At the DFT (r2SCAN) level, RbLuO2 (space group R-3m) shows a mean on site force constant (Rb) of 60 N/m, a mean on site force constant (Lu) of 228 N/m and a mean on site force constant (O) of 135 N/m. At the r2SCAN+U level, rhombohedral zinc iron vanadium oxide (Zn2FeV3O8) (space group #166) shows a hole mass (in the ab plane) of 5.7 m_e and a hole mass (along c) of 2.6 m_e. At the r2SCAN+U level, Mn3Fe2Ge3O12 (space group Ia-3d) (remark: without LO-TO splitting) shows a top optical phonon of 835 cm⁻¹. At the DD-RSH-CAM level, F on O's site in NbO2 (space group P21/c) (site 4e at 0.4 0.2 0.61) (remark: further charges may be stable) shows a transition level above valence band (+1/0) of 1.12 eV and a transition level below conduction band (+1/0) of 0.01 eV. According to DFT (LDA), RbKPb2S3 (space group Cm) has a mean electron mass of 0.80 electron masses. At the DFT (r2SCAN) level, orthorhombic cobalt monoboride (CoB) (space group #62) (+0.75% biaxial strain in the (100) plane) shows a volume of 8 Å³ per atom. As measured, unstrained CoB (Pnma) has a volume of 7.86 Å³/atom (diffraction). At the r2SCAN with HSE06 band edges level, Co at the Zn position in triclinic TaZnO3F (space group #2) (remark: further charges may be stable) shows a transition level above valence band (0/-1) of 4.81 eV, a transition level below conduction band (0/-1) of 1.17 eV, a transition level above valence band (-1/-2) of 5.60 eV and a transition level below conduction band (-1/-2) of 0.37 eV. According to r2SCAN+U, orthorhombic manganese titanium oxide (MnTi2O5) (space group #63) has an elastic constant (C11) of 301 GPa, an elastic constant (C12) of 159 GPa, an elastic constant (C13) of 117 GPa, an elastic constant (C22) of 278 GPa, an elastic constant (C23) of 115 GPa and an elastic constant (C33) of 263 GPa. At the r2SCAN+U+rVV10 level, trigonal N2H8CrF6 (space group #164) shows a mean Bader basin volume (N) of 13.6 Å³, a mean Bader basin volume (H) of 2.3 Å³, a mean Bader basin volume (Cr) of 6.3 Å³ and a mean Bader basin volume (F) of 13.7 Å³. According to r2SCAN+rVV10, MnTc2O8 (space group C2/m) has a Neel temperature of 19 K, a mean field temperature of 63 K, a Curie Weiss temperature of -95 K, a magnon bandwidth of 8.2 meV and a fastest magnon speed of 6.1 km/s. At the r2SCAN+rVV10 level, C16H12N2O4PbS (space group P-1) shows a bulk over shear modulus of 2.40, a longitudinal sound speed of 3.43 km/s, a transverse sound speed of 1.78 km/s, a mean sound speed of 1.99 km/s, a Debye temperature of 275 K and a minimum lattice thermal conductivity of 0.84 W/(m K). According to r2SCAN+U, triclinic potassium silver plutonium chloride (K2AgPuCl8) (space group #2) has an energy above hull of 53 meV/atom and a density of 3.13 g/cm³. At the vdW-DF2 level, LaAg3Sb2 (space group P-3m1) (+2.25% shear strain between [1-100] and [11-20]) shows an energy relative to the unstrained cell of 1.181 meV/atom and a shear stress of 0.591 GPa. According to r2SCAN+rVV10, a (0001)-oriented surface of rhombohedral Sb8S9 (space group #166) (terminated by S over Sb, S, Sb, S, S, Sb, S, Sb, S and Sb) has a work function of 5.2 eV. At the r2SCAN+rVV10 level, trigonal thallium copper gallium bromide (TlCuGa2Br8) (space group #147) shows an electron density of states mass of 0.40 m_e, an effective density of conduction states at 300 K of 6.4e+18 per cm³, a distance to the next conduction band of 0.72 eV, a hole mass of 11 m_e, a hole density of states mass of 17 m_e and an effective density of valence states at 300 K of 1.8e+21 per cm³. According to hybrid DFT (HSE06), a random alloy of InGdO3 (space group #206) has a theoretical band gap of 3.7 eV. According to DFT (r2SCAN), tetragonal intermetallic Y4ZnIn (space group #123) has an elastic constant (C11) of 92.5 GPa, an elastic constant (C12) of 27.0 GPa, an elastic constant (C13) of 40.8 GPa, an elastic constant (C33) of 72.9 GPa, an elastic constant (C44) of 48.9 GPa and an elastic constant (C66) of 38.5 GPa. According to r2SCAN+rVV10, rhombohedral BTe (space group #166) has a distance to the next valence band of 0.19 eV. According to r2SCAN with HSE06 band edges, the H interstitial in geikielite (magnesium titanate) has an emission width at 300 K (hole capture at charge 0) of 0.68 eV. At the DFT (PBEsol) level, MnNF (space group Pmn21) (at 8 GPa) (remark: doubtful: it relaxed to a cell whose proportions differ from the given one's by over 8%) shows a density of states within about 0.2 eV of the Fermi level of 0.510 states/eV per atom and a largest spin moment on one atom of 1.593 μB. According to r2SCAN+rVV10, amorphous Sb–Te–Se (23 at.% Sb, 38 at.% Te and 39 at.% Se) (remark: a learned potential made the glass) has a harmonic heat capacity (500 K) of 0.230 J/(g K) and a harmonic heat capacity (600 K) of 0.231 J/(g K). At the PBEsol+DMFT at 600 K with a fixed double counting level, tetragonal nickel palladium telluride (Ni2Pd6Te) (space group #139) (double counting: fixed, bands: pbesol, kelvin: 600) shows a magnetic ions' share of the states at the poorer edge of the gap by DMFT, taken as 0 if there is no gap or a wide band sets it of 0.00 %. At the r2SCAN+rVV10 level, monoclinic Bi3Sc6Sb2Te (space group #12) shows a mean interband ε2 from 800 to 2500 nm of 10. According to DFT (r2SCAN), Ti3Nb2MoB4 (space group Amm2) has an absorption of a small sphere in water (400 to 700 nm) of 12 μm²/μm³ and an absorption of a small sphere in water (700 to 1350 nm) of 4.9 μm²/μm³. At the DFT (r2SCAN) level, orthorhombic lutetium cobalt silicide (LuCoSi) (space group #62) shows an elastic constant (C44) of 98.4 GPa, an elastic constant (C55) of 76.4 GPa and an elastic constant (C66) of 85.7 GPa. At the r2SCAN+U+rVV10 level, Ca7CuW8O32 (space group P-4) (remark: the magnetic order is undecided) shows a largest atomic moment of 0.73 μB, a magnetisation of 0.02 T and a lead of parallel spins over the best other order of 0.0 meV per magnetic atom. According to DFT (LDA), monoclinic rubidium sodium iodide (RbNa4I5) (space group #12) (remark: doubtful: it includes the strain energy of another functional's geometry) has an energy of formation of -1.7 eV per atom. According to DFT (r2SCAN), tetragonal intermetallic BaNiGa3 (space group #107) has a plasma frequency of 4.82 eV, a rms Fermi velocity of 5.70 ×10⁵ m/s, a resistivity times mean free path of 12.9 ×10⁻¹⁶ Ω m², a lowest plasma frequency of 3.96 eV, a highest plasma frequency of 5.20 eV and a resistivity times mean free path along best axis of 10.9 ×10⁻¹⁶ Ω m². At the DFT (r2SCAN) level, a (001)-oriented surface of tetragonal Al3CuAs2Te2 (space group #115) (remark: may be polar) shows a surface energy of 1.0 J/m². According to DFT (r2SCAN), orthorhombic scandium tungsten boride (ScWB3) (space group #63) has a bulk modulus of 263 GPa. At the DFT (r2SCAN) level, LaPt5Ge2 (space group Immm) shows an energy of formation of -0.8 eV per atom. According to hybrid DFT (HSE06), Al on Sn's site in TiSn9O20 (space group C2/m) (site 2c at 0 0 0.5) (remark: further charges may be stable) has a transition level above valence band (0/-1) of 0.76 eV and a transition level below conduction band (0/-1) of 2.51 eV.